HSE06 hybrid DFT predicts that the (001) surface of tetragonal GeS₈V₄ (space group I4̄m2, tetragonal) (terminated by 4 S over 2 V, from the bulk band edges) has a surface ionization energy of 6.00 eV. DFT-LDA gives monoclinic Co₂GeSi (space group Cm, monoclinic) a calculated band gap of 0.00 eV. r2SCAN meta-GGA gives monoclinic S₄Sc₂YZr (space group P2/m, monoclinic) (remark: metallic, and in good metals electrons carry most of the heat) a bulk over shear modulus of 2.02, a longitudinal sound speed of 6.45 km/s, a transverse sound speed of 3.52 km/s, a mean sound speed of 3.93 km/s, a Debye temperature of 442 K and a minimum lattice thermal conductivity of 1.1 W/(m K). r²SCAN with spin–orbit coupling predicts that electrons in rock-salt SnTe (space group Fm-3m) (remark: The undoped crystal's own electrons and holes change the coefficient by 10 μV/K or more up to 10¹⁸ per cm³ at 300 K, up to 10¹⁹ at 600 K and up to 10²⁰ at 900 K, and the second set's often at heavier doping and lower temperature too. Those values, of which some even have their sign reversed, hang on the gap, and on giving electrons and holes the same relaxation time. r2SCAN usually makes a gap too narrow. HSE06 gives these bands a gap of 0.06 eV) has a highest power factor over relaxation time (300 K) of 49 ×10¹⁰ W/(m K² s), a highest power factor over relaxation time (600 K) of 180 ×10¹⁰ W/(m K² s) and a highest power factor over relaxation time (900 K) of 360 ×10¹⁰ W/(m K² s). r2SCAN meta-GGA predicts that monoclinic CGe₅ (space group P2₁, monoclinic) has a lowest optical phonon at the zone centre (negative if imaginary) of 59.84 cm⁻¹. QSGW predicts that CO2 (space group R-3m) has a calculated band gap of 12.08 eV. HSE06 hybrid DFT gives tetragonal tellurium(IV) fluoride (space group P4₁, tetragonal) a calculated band gap of 5.92 eV. r²SCAN+rVV10 gives amorphous Hf62Zr21Al17 oxide (remark: a learned potential made the glass) a density of 7.985 g/cm³, a Young's modulus of 158.186 GPa, a mean coordination of the cations of 6.261, a mean bond length of 2.083 Å and a formation energy of -3.642 eV/atom. r²SCAN+rVV10 with HSE06 band edges gives a Cl atom occupying a S lattice site in triclinic AuPS₄ (space group P1̄, triclinic) (site 2i at 0.33 0.97 0.83) a unpaired electrons (charge +1) of 0.00, a unpaired electrons (charge 0) of 1 and a unpaired electrons (charge -1) of 0.00. r2SCAN meta-GGA gives the (001) surface of monoclinic CaCrO₈P₂ (space group C2/m, monoclinic) (terminated by a half-occupied layer of Ca over O, from the bulk band edges) a surface ionization energy of 5.01 eV. SevenNet-0 (machine-learned potential) gives triclinic CsHP (space group P1, triclinic) (remark: doubtful: it relaxed to a cell whose proportions differ from the given one's by over 8%) a formation energy of -0.43 eV/atom. HSE06+D3 predicts that hexagonal osmium (space group P6₃/mmc, hexagonal) has an elastic constant C33 of 1030 GPa, an elastic constant C44 of 325 GPa and an elastic constant C66 of 318 GPa. Measurements on it find a C33 of 819.9 GPa (single crystal, 300 K), a C44 of 259.2 GPa (single crystal, 300 K) and a C66 of 268 GPa (single crystal). r²SCAN+rVV10 gives monoclinic La₄PPtSe₂ (space group P2/m, monoclinic) a shear modulus of 29.2 GPa, a Young's modulus of 77.1 GPa, a Poisson ratio of 0.32, a density of 6.96 g/cm³, a hydrostatic bulk modulus of 70.1 GPa and a universal anisotropy index of 0.42. r2SCAN meta-GGA gives orthorhombic Al₄AsGaSb₄ (space group Imm2, orthorhombic) (at 3 GPa) a mean electron effective mass of 0.17 m_e. rVV10 gives monoclinic Bi₄SSeTe₄ (space group Cm, monoclinic) a formation energy of -0.27 eV/atom. r²SCAN+D3(BJ) gives triclinic C₁₄H₄Te₁₂ (space group P1̄, triclinic) (at 4.5 GPa) a longest distance from H to its first shell of neighbours of 1.085 Å and a change in volume of -16.64 %. r2SCAN meta-GGA gives cubic sodium metaantimonate (space group Fd3̄m, cubic) a field gradient Vzz (Na) of 2.73 ×10²¹ V/m², a field gradient's asymmetry (Na) of 0.00, a quadrupole coupling size (Na) of 6.86 MHz, a highest NQR line (Na) of 3.43 MHz, a field gradient Vzz (Sb) of 0.83 ×10²¹ V/m² and a field gradient's asymmetry (Sb) of 0.00. r2SCAN meta-GGA predicts that orthorhombic Ni₂PPd (space group Cmcm, orthorhombic) has a permittivity at 633 nm (ε1) of -4.2 and a permittivity at 633 nm (ε2) of 17. r²SCAN with HSE06 band edges predicts that the Bi self-interstitial in rhombohedral Bi₃InO₆ (space group R3̄, rhombohedral) (in the growth that favours it most) (remark: further charges may be stable) has a formation energy with Fermi level at valence band top (charge +5) of -4.49 eV and a formation energy with Fermi level at valence band top (charge +3) of -2.57 eV. evGW0@PBEsol gives orthorhombic BeS₂Se₂Zn₃ (space group Amm2, orthorhombic) a calculated smallest direct gap of 3.343 eV. r²SCAN with spin–orbit coupling predicts that electrons in rhombohedral sodium lutetium sulfide (space group R3̄m, rhombohedral) has a Seebeck coefficient at 900 K (doping 1e+18 per cm³) of -681 μV/K, a Seebeck coefficient at 900 K (doping 1e+19 per cm³) of -483 μV/K, a Seebeck coefficient at 900 K (doping 1e+20 per cm³) of -288 μV/K and a Seebeck coefficient at 900 K (doping 1e+21 per cm³) of -120 μV/K. r2SCAN meta-GGA predicts that the (112̄0) surface of hexagonal lanthanum(III) fluoride (space group P6₃cm, hexagonal) (terminated by a half-occupied layer of F over F) has a calculated gap at face of 6.60 eV. r²SCAN+rVV10 predicts that a self-trapped electron in monoclinic C₆H₅Cu₂N₅ (space group P2₁/c, monoclinic) has a trapping energy of 0.24 eV, a level below conduction band of 0.50 eV, a distortion energy of 0.26 eV and a hopping barrier of 0.06 eV. r²SCAN+rVV10 predicts that triclinic C₁₂H₁₆CdN₂O₁₀ (space group P1̄, triclinic) has a mean electron effective mass of 6.90 m_e.